Calculated properties

1. Cs$_{3}$SbS$_{3}$ in R3m: DFT-PBEsol θ$_{D}$ from elastic constants 106.3 K
2. PbCaSrCl$_{6}$ in P4$_{2}$nm: r2SCAN+SOC valence-band spin-splitting energy 0.00 meV, conduction-electron spin splitting 0.00 meV, spin-splitting parameter α of the conduction band 0.08 eV Å
3. HfZnGa in C2/m: DFT-r2SCAN unscreened Drude plasma energy 3.92 eV, smallest principal value of unscreened ħω_p 2.99 eV, lowest volume plasmon energy E$_{p}$ 16.06 eV, α$_{s}$ (opaque sample) 48 %, T$_{vis}$ of a 10 nm film 24 %, spectral width of the hyperbolic regime 0.00 eV
4. Zn$_{2}$As$_{2}$O$_{7}$ (zinc pyroarsenate) in C2/c, Eu at the Zn position, 8f position, fractional coordinates 0.16, 0.32, 0.17, synthesis conditions most favouring the defect: r2SCAN with HSE06 band edges formation energy with the Fermi level at midgap 0.66 eV
5. Cr$_{4}$CoMgO$_{8}$ in F-43m, T = 600 K: r2SCAN+U cubic anharmonicity of the forces at classical thermal amplitudes as a percentage of the harmonic term 21, percentage contribution of four-phonon processes to the scattering of heat-carrying phonons 8, tunnelling contribution as a percentage of thermal conductivity 2
6. Ba$_{5}$OSe$_{4}$ in I4: DFT-r2SCAN powder d$_{eff}$ 3.00 pm/V, maximum SHG coefficient d for parallel pump and harmonic polarizations 7.29 pm/V, nonlinear optical Miller delta δ$_{M}$ 0.059 pm/V
7. C$_{13}$H$_{13}$BrN$_{2}$O$_{3}$ in P-1: r2SCAN+rVV10 mean atoms-in-molecules (AIM) basin volume for C 9.1 Å³, mean atoms-in-molecules (AIM) basin volume for H 6.2 Å³, mean atoms-in-molecules (AIM) basin volume for O 15.1 Å³, mean atoms-in-molecules (AIM) basin volume for N 13.3 Å³, mean atoms-in-molecules (AIM) basin volume for Br 36.0 Å³
8. RbCsSc2Te4 in P-6m2: DFT-r2SCAN static dielectric constant 14
9. MoFePb$_{2}$O$_{6}$ in C2/m: r2SCAN+U highest magnetic moment on any atom 4.01 Bohr magnetons, magnetization 0.00 T, energy of the lowest non-ferromagnetic order relative to the ferromagnetic state -13 meV per magnetic atom
10. C15 Mg$_{2}$Th: DFT-r2SCAN cell volume per atom 26 Å^3/atom [observed: volume 26.23 Å³/atom (diffraction)]
11. Ga$_{4}$Mg$_{3}$Y$_{2}$ in Cmce: DFT-r2SCAN Mg–Ga nearest-neighbor distance 2.66 Å, Y–Ga nearest-neighbor distance 3.10 Å
12. Ag$_{3}$Rb$_{2}$Cs$_{7}$As$_{2}$I$_{6}$ in R-3m: r2SCAN+rVV10 net magnetic moment μ 0.0 μ_B/atom
13. HgF in I4/mmm: HSE06+D3(BJ) (remark: doubtful: it includes the strain energy of another functional's geometry) heat of formation -1.2 eV atom⁻¹ [observed: formation enthalpy -242 kJ/mol]
14. RhCa$_{3}$C$_{4}$ in C2/m: DFT-r2SCAN D$_{calc}$ 3.510 g/cm^3, average distance from each atom to its closest neighbor 1.866 Å, lattice parameter a 17.01 Å, cell parameter along the b axis 3.746 Å, lattice constant c 4.051 Å, conventional-cell β 96.30 °
15. ZnCdTe$_{2}$ in Pmn2$_{1}$: vdW-DF-C09 calculated band gap 0.8 eV
16. Ag2PbP2O7 in P-1: DFT-r2SCAN E$_{hull}$ 4 meV per atom, atomization energy per atom 4.68 eV atom⁻¹, D$_{calc}$ 5.93 g/cm^3, heat of formation with spin-orbit effects included -1.716 eV atom⁻¹
17. PmBr2Cl in Cmcm: DFT-HSE06 (remark: 4f levels left out) calculated band gap 4.1 eV
18. Cd$_{2}$MgTl$_{3}$F$_{9}$ in P-3m1: DFT-r2SCAN m$_{h}$ (∥ ab) 2.2 m0, hole eff. mass (c direction) 2.2 m0
19. Mn$_{3}$Ge in Pm-3m, two-up, one-down spin sequence: DFT-HSE06 DOS within ~0.2 eV of E$_{F}$ 0.328 states/eV per atom, DOS spin polarization near E$_{F}$ 12.23 %, largest local magnetic moment (spin contribution) 3.941 Bohr magnetons [observed: Mn3Ge (P63/mmc): ordered moment 2.5 μB (for Mn, roughly, at 100 K, by neutron diffraction, on a powder)]
20. Al$_{2}$Sr$_{3}$P$_{4}$ in C2/c, Li at the Sr position, 4e (0, 0.1, 0.25), under optimal growth conditions for forming this defect: r2SCAN with HSE06 band edges energy of formation for net charge +1 with the electron chemical potential at the VBM 0.72 eV, energy of formation for net charge -1 with the electron chemical potential at the VBM 1.56 eV
21. Fe(110) on MgO(001) (rock salt structure): r2SCAN+rVV10 with HSE06 band edges n-SBH 3.23 eV [observed: Fe on MgO: Schottky barrier for electrons 3.83 eV (from measured valence offset and MgO gap 7.83 eV, XPS core-level)]
22. PdMnYSi$_{2}$, (100) film, ~8 Å thick: DFT-r2SCAN net magnetic moment μ 0.8 μ_B/atom
23. AuLaBaS$_{3}$ in Cmcm, holes: HSE06+SOC peak relaxation-time-normalized power factor at 300 K with S at least 100 μV K⁻¹ in absolute value 5.5 ×10¹⁰ W/(m K² s)
24. Ag7IrF12 in P-1: DFT-r2SCAN heat of formation -1.3 eV atom⁻¹
25. InCe$_{2}$Br$_{8}$ in C2/m: r2SCAN+U In–Br nearest-neighbor distance 2.77 Å, Ce–Br nearest-neighbor distance 2.91 Å
26. ZrSiO$_{4}$ (zirconium orthosilicate) in I4$_{1}$/amd: PBE0 heat of formation -3.3 eV atom⁻¹ [observed: formation enthalpy -2024 kJ/mol, or -3.496 eV/atom (298 K, NIST-JANAF thermochemical tables)]
27. GaBSbAs in Pmm2: PET-MAD-S 1.6 (machine-learned potential) G$_{H}$ 54.30 GPa, E$_{VRH}$ 132.3 GPa, ν$_{H}$ 0.218, hardness (Vickers, empirical estimate) 8.200 GPa, longitudinal wave speed c$_{L}$ in a polycrystal 5.166 km s⁻¹, transverse elastic wave velocity in the polycrystal 3.101 km s⁻¹
28. NiAs-type vanadium monotelluride, (11-20) slab: r2SCAN+rVV10 surface formation energy 1.2 J m⁻²
29. Cd$_{3}$Te$_{2}$Se in Cc: r2SCAN+SOC (remark: The undoped crystal's own electrons and holes change the coefficient by 10 μV/K or more up to 10¹⁸ per cm³ at 900 K, and the second set's often at heavier doping and lower temperature too. Those values hang on the gap, and on giving electrons and holes the same relaxation time. r2SCAN usually makes a gap too narrow. HSE06 gives these bands a gap of 1.23 eV) n$_{i}$ at 600 K 2.1e+15 cm⁻³, n$_{i}$ at 900 K 7.7e+16 cm⁻³
30. Pt$_{8}$Pd$_{2}$Ru in C2/m: DFT-r2SCAN cell volume per atom 15 Å^3/atom
31. Sc$_{6}$SiP$_{2}$S$_{3}$ in C2/m: DFT-r2SCAN imaginary dielectric function ε$_{2}$ (interband only) at 0.5 eV 3.9, imaginary dielectric function ε$_{2}$ (interband only) at 0.75 eV 3.2, imaginary dielectric function ε$_{2}$ (interband only) at 1 eV 4.2, imaginary dielectric function ε$_{2}$ (interband only) at 1.25 eV 5.8, imaginary dielectric function ε$_{2}$ (interband only) at 1.5 eV 6.8, imaginary dielectric function ε$_{2}$ (interband only) at 2 eV 9.4
32. C$_{10}$H$_{6}$Se$_{2}$ in P-1, P = 1 GPa: r2SCAN+rVV10 hole eff. mass (directional harmonic avg.) 1.692 m0